Formula	Symmetry	System	Functional	Remark	Result	observed
MoY2Ba3O9	C2/c	-	hybrid DFT (HSE06)	-	calculated direct band gap 3.42 eV; calculated band gap with SOC 3.38 eV	-
InRh2Y2	C2/c	-	DFT (r2SCAN)	-	elastic constant C46 1.1 GPa	-
BaSrCa	P3m1	-	DFT (r2SCAN)	-	fractional change in magnetic moment per fractional change in volume 6.93; bulk modulus −V(∂P/∂V) 9.7 GPa	-
CrAs2	Pnnm	-	DFT (r2SCAN)	-	elastic constant C11 208 GPa; elastic constant C12 61.7 GPa; elastic constant C13 64.7 GPa; elastic constant C22 223 GPa; elastic constant C23 31.1 GPa; elastic constant C33 142 GPa	-
Al5K3Te8	C2	-	r2SCAN+rVV10	-	ΔE_f -0.76 eV atom⁻¹	-
ordered GeSe0.875S0.125	P-1	-	r2SCAN's bands fitted to HSE06's (with spin-orbit coupling)	-	HSE06+SOC band gap of the bands used 1.39 eV	-
PuScLi2O6	R3	-	r2SCAN+U	-	largest sphere-integrated spin magnetic moment 1.25 μ_B	-
HfMn3SrN5	Cmcm	-	DFT (r2SCAN)	-	density 6.77 g/cm^3; energy relative to competing phases 45 meV per atom; cohesion energy 5.14 eV atom⁻¹; electronic density of states at the Fermi level N(E_F) 0.17 per eV per atom	-
Ga3MnY3	C2/m	-	DFT (r2SCAN)	-	Y 4d projected DOS at the Fermi level (states/eV per Y atom) 0.61; Mn 3d projected DOS at the Fermi level (states/eV per Mn atom) 0.34; Ga 4s projected DOS at the Fermi level (states/eV per Ga atom) 0.013; Ga 4p projected DOS at the Fermi level (states/eV per Ga atom) 0.31	-
AlBe2KF8	R-3m	-	hybrid DFT (HSE06)	-	calculated energy band gap 8.99 eV	-
CaF2	Fm-3m	Y on Ca's site next to Y on Ca's site	PBE0	the host may rearrange around Y_Ca–Y_Ca(-1); the host may rearrange around Y_Ca–Y_Ca(-2)	(-2/-1) charge transition level above the VBM 9.80 eV	-
nickeline (NiAs)	P63/mmc	(11-24) surface, no spin	DFT (r2SCAN)	-	E_surf 1.03 J/m^2	-
BiLa6P2S3	C2/m	-	r2SCAN+rVV10	-	elastic constant C44 75.2 GPa; elastic constant C55 34.6 GPa; elastic constant C66 31.2 GPa; elastic constant C15 20.6 GPa; elastic constant C25 -10.2 GPa; elastic constant C35 -7.2 GPa	-
NbHf5N6	C2/m	-	DFT (r2SCAN)	-	visible light transmission (VLT) through a 10 nm film 38 %; energy width ΔE of the hyperbolic window 0.00 eV; mean interband ε″ (800–2500 nm) 63	-
R3m GeTe (11-20) covered by P63/mmc WSe2 (0001)	-	-	r2SCAN+rVV10 with HSE06 band edges	-	CBM of WSe2 relative to GeTe 0.33 eV	-
BiMgO5P	P21/c	-	DFT (r2SCAN)	-	electron effective mass for density of states calculations 1.6 mₑ; CB effective density of states at room temperature 5e+19 per cm³; energy offset of the second conduction band from the first 0.12 eV; m_h* 3.5 mₑ; density of states effective mass of holes 4.7 mₑ; 300 K effective density of valence-band states N_V 2.5e+20 per cm³	-
TiCs3Te3	C2/m	-	r2SCAN+rVV10	-	energy offset ΔE to the next same-spin valence band 1.20 eV	-
C2/m TaAs2 (100)/Pm-3m YbIn (110) stack	-	-	r2SCAN+rVV10	-	ideal work of separation (W_sep) 2.17 J/m^2; d_min (film–substrate) 2.66 Å; Φ(TaAs2) − Φ(YbIn) 1.41 eV	-
Sb (0001) on a SrSnO3 (001) (orthorhombic perovskite type) substrate	-	-	r2SCAN+rVV10	-	metal–substrate distance 1.78 Å	-
C6H16Cl4N4Pt	P21/c	-	hybrid DFT (HSE06)	-	calculated energy band gap 3.14 eV	-
MoV2Te5Se	Cm	-	r2SCAN+rVV10	-	d_NN(V–Se) 2.51 Å; d_NN(Mo–Se) 2.53 Å; d_NN(V–Te) 2.71 Å	-
C2F4	P21/c	at 4 GPa	DFT (LDA)	without LO-TO splitting	maximum zone-center phonon frequency (no LO-TO splitting) 1916 cm^-1	-
OsBi6O12	R-3	-	DFT (r2SCAN)	-	V/N 15.2 A^3/atom	-
Pm-3m MgAu (111)/I41/a SrWO4 (001) stack	-	-	r2SCAN+rVV10	this method failed a lab check: work of separation	ideal work of separation (W_sep) 0.94 J/m^2	-
V2MgO4	I41/a	-	r2SCAN+U	-	wavenumber shift per unit pressure of the highest-lying mode 4.9 cm-1/GPa; Grüneisen constant of the highest-frequency vibration 1.29; minimum mode Grüneisen parameter for frequencies at or above 50 cm-1 -0.73; bulk modulus 177 GPa	-
NpNiCeO6	P-31c	-	r2SCAN+U	-	site-resolved magnetic moment (Ce) 0.06 μ_B; site-resolved magnetic moment (Ni) 1.67 μ_B; site-resolved magnetic moment (Np) -1.03 μ_B; site-resolved magnetic moment (O) 0.08 μ_B	-
CrO2H	R3m	-	r2SCAN+U+rVV10	-	Curie–Weiss temperature -35 K	CrO2H (R-3m): Curie-Weiss temperature -279.6 K
KCu2HfBr8	P-1	-	r2SCAN+rVV10	-	distance to the convex hull 47 meV per atom; cohesion energy 3.45 eV atom⁻¹; density 4.55 g/cm^3; ΔH_f (incl. SOC) -1.133 eV atom⁻¹	-
C18H10Cl2O2S2	P-1	+0.75% uniaxial strain along [100]	DFT (r2SCAN)	-	calculated direct gap E_g,dir 1.472 eV	unstrained C18H10Cl2O2S2 (P-1): optical gap 2.08 eV (295 K, optical spectroscopy)
HfZrSe2Te2	P2/m	on the lattice of ZrTiSe2Te2	rVV10	-	lowest ω_opt(Γ) (< 0 if imaginary) 50.15 cm^-1	-
α-MnMoO4	C2/m	-	r2SCAN+D3	D3 may have made this false	V/N 14.0 A^3/atom	volume 14.23 Å³/atom (diffraction)
Sr2BN2I	P21/m	at 300 K	DFT (r2SCAN)	-	median heat-carrier MFP 11 nm; thermal-conductivity-weighted median phonon group velocity 1.6 km/s; median heat-carrier lifetime 7.5 ps	-